First-principles data

With r²SCAN+rVV10, we obtain for SrMnGe in P4/nmm a volume per atom of 23.7 Å^3/atom. In the lab, it shows a volume of 24.26 Å³/atom (diffraction).
With DFT (PBEsol), we obtain for rock-salt NbC in Fm-3m (uniaxial strain ∥ [110]: -1.2%) a volume per atom of 10.9 Å^3/atom. When unstrained NbC (Fm-3m) is measured, the volume is 11.16 Å³/atom (diffraction).